{"compound": "Ca4Mg4SnGe3", "space_group": "#107", "method": "DFT-PBEsol", "volume [Å³/atom]": 24.1}
{"compound": "SmCuOTe", "space_group": "#129", "method": "r2SCAN shifted to the HSE06 gap", "refractive index at long wavelengths": 2.79, "electronic permittivity": 7.79, "refractive index at 589 nm": 3.05, "birefringence at long wavelengths": 0.054, "birefringence at 589 nm": 0.087, "onset of direct absorption at 1 per μm [eV]": 2.78}
{"compound": "CoTiO3", "space_group": "R-3", "system": "at 600 K", "method": "r2SCAN+U", "frequency below which heat is carried in 100 nm grains (50%) [cm-1]": 99, "frequency below which heat is carried in 100 nm grains (90%) [cm-1]": 281}
{"compound": "Hg2GeO4", "space_group": "Fddd", "system": "electrons", "method": "HSE06 with spin–orbit coupling", "highest power factor over relaxation time (300 K) [×10¹⁰ W/(m K² s)]": 2.9, "highest power factor over relaxation time (600 K) [×10¹⁰ W/(m K² s)]": 8.0, "highest power factor over relaxation time (900 K) [×10¹⁰ W/(m K² s)]": 14}
{"compound": "Ba3GeO", "space_group": "Imma", "method": "r2SCAN+rVV10", "nearest neighbours (Ba–O) [Å]": 2.70, "nearest neighbours (Ba–Ge) [Å]": 3.26}
{"compound": "PuRuSi", "space_group": "Pnma", "method": "DFT-r2SCAN", "field gradient Vzz (Ru) [×10²¹ V/m²]": 3.74, "field gradient's asymmetry (Ru)": 0.43, "quadrupole coupling size (Ru) [MHz]": 41.6, "highest NQR line (Ru) [MHz]": 12.1, "field gradient Vzz (Si) [×10²¹ V/m²]": -1.88, "field gradient's asymmetry (Si)": 0.95}
{"compound": "Ir2ZrGe", "space_group": "#63", "method": "DFT-r2SCAN", "electrons per atom (filled shells, Ge 4p)": 2.9, "band centre from the Fermi level (filled shells, Ge 4p) [eV]": -4.65}
{"compound": "YCu4Al2", "space_group": "#139", "method": "PET-OMat-S (machine-learned potential)", "formation energy [eV/atom]": -0.35}
{"compound": "ZnBeTe2", "space_group": "#115", "method": "AMSET without the carriers' screening of phonons (r2SCAN's bands fitted to HSE06's, with spin-orbit coupling)", "Seebeck coefficient with 10¹⁹ electrons per cm³ at 600 K by AMSET [μV/K]": -259, "rate at which polar phonons scatter electrons in the pure crystal at 600 K [per ps]": 66.9, "share of polar phonons in the pure crystal's scattering of electrons at 600 K [%]": 95, "conductivity with 10¹⁹ electrons per cm³ at 600 K by AMSET [S/cm]": 77}
{"compound": "Y3Au3Bi4", "space_group": "I-43d", "method": "r2SCAN+rVV10 and r2SCAN", "strongest infrared line [cm-1]": 125, "strongest infrared line's intensity [km/mol]": 1286, "total infrared intensity [km/mol]": 1511, "highest polar longitudinal frequency [cm-1]": 151}
{"compound": "Y3Ru2In", "space_group": "#123", "method": "DFT-r2SCAN", "bulk modulus [GPa]": 91}
{"compound": "NbSi2", "space_group": "#63", "measured": "NbSi2 (P6222): volume = 14.60 Å³/atom (diffraction)", "method": "PET-MAD-S 1.6 (machine-learned potential)", "volume [Å³/atom]": 14.8}
{"compound": "SrRh2Ga2B", "space_group": "#123", "method": "DFT-r2SCAN", "plasma frequency [eV]": 3.40, "rms Fermi velocity [×10⁵ m/s]": 3.77, "resistivity times mean free path [×10⁻¹⁶ Ω m²]": 19.5, "lowest plasma frequency [eV]": 3.15, "highest plasma frequency [eV]": 3.52, "resistivity times mean free path along best axis [×10⁻¹⁶ Ω m²]": 16.8}
{"compound": "Hf2MnFe5B2", "space_group": "#127", "method": "DFT-r2SCAN", "formation energy [eV/atom]": -0.22}
{"compound": "La3IrO7", "space_group": "Cmcm", "method": "DFT-r2SCAN", "net magnetic moment [μB/atom]": 0.00}
{"compound": "BiAuTe", "space_group": "#156", "method": "r2SCAN+rVV10", "electrons per atom (filled shells, Te 5s)": 1.9, "band centre from the Fermi level (filled shells, Te 5s) [eV]": -11.62, "electrons per atom (filled shells, Te 5p)": 4.4, "band centre from the Fermi level (filled shells, Te 5p) [eV]": -3.29}